Simulation summary

We ran r²SCAN on ScHfN in Cmmm, No. 65 and found that its bulk modulus is 163 GPa. We ran r²SCAN+rVV10 on Pm-3m ScPt3(100) on Fm-3m CaF2(110), fit 4 (remark: this method failed a lab check: work of separation) and found that its work of separation is 0.872 J/m². When MgBeHg2Te4 in P3m1, No. 156 is calculated with PET-MAD-S 1.6 (machine-learned potential) (remark: without LO-TO splitting), the top optical phonon is 458 cm-1. We ran r²SCAN on Ca4InGa2 in R-3m, No. 166 and found that its mean Bader basin volume (Ca) is 17.1 Å³, its mean Bader basin volume (In) is 36.0 Å³ and its mean Bader basin volume (Ga) is 48.4 Å³. When niobium pentoxide in P2_1/c, No. 14 is calculated with r²SCAN, the net moment is 0.00 μB/atom. As measured, NiSi (Pnma) has a highest zone-centre phonon of 398 cm⁻¹ (film, Raman scattering at room temperature). When B20 nickel monosilicide in P2_13, No. 198 (-2.4% uniaxial strain parallel to [111]) is calculated with PET-OMat-S (machine-learned potential) (remark: without LO-TO splitting), the top optical phonon is 386 cm-1. We ran r²SCAN on Y6AuSe5 in C2/m, No. 12 and found that its bulk modulus is 72 GPa. We ran r²SCAN+rVV10 on NiBTe3 in P-31c and found that its net moment is 0.00 μB/atom.